Tl2CrUCl8 in P-1 | HSE06 | sizes of the largest moments within atomic spheres (Cr): 3.41 μB | sizes of the largest moments within atomic spheres (U): 1.87 μB
K2CdSiO4 in I-4 | LDA | volume: 15.0 Å³ per atom
Fe7CoN2 in Fm-3m | r2SCAN | density: 7.33 g/cm³
Tl2TeBr6 in P4/mnc | r2SCAN0 | calculated band gap: 3.52 eV; vs expt.: optical gap 2.06 eV (optical)
CaCoTe2O8 in Cmmm | r2SCAN+U | electron effective mass: 0.44 electron masses
YMgB in Cmcm | r2SCAN | bulk modulus: 58 GPa
VO2 in P-1, at 600 K | r2SCAN+U | frequency below which heat is carried in 100 nm grains (50%): 96 cm-1 | frequency below which heat is carried in 100 nm grains (90%): 474 cm-1
Sc2Fe3Sn in P-3m1, no spin | r2SCAN | calculated band gap: 0.00 eV
SrCuAs in P63/mmc | r2SCAN | mean Bader charge (Sr): 1.42 e | mean Bader charge (Cu): -0.12 e | mean Bader charge (As): -1.30 e
LiSrCuO2 in P2/c | r2SCAN shifted to the HSE06 gap | refractive index at 589 nm (nearly perpendicular to the bc plane): 2.04 | refractive index at 589 nm (along b): 2.08 | refractive index at 589 nm (at 5° from c): 2.19
Bi4Cu3V2O14 in P-1 | r2SCAN | field gradient Vzz (V): 1.70 ×10²¹ V/m² | field gradient's asymmetry (V): 0.23 | quadrupole coupling size (V): 2.13 MHz | highest NQR line (V): 0.455 MHz
C13H17NO3SSe2 in P-1 | HSE06 | calculated band gap: 2.66 eV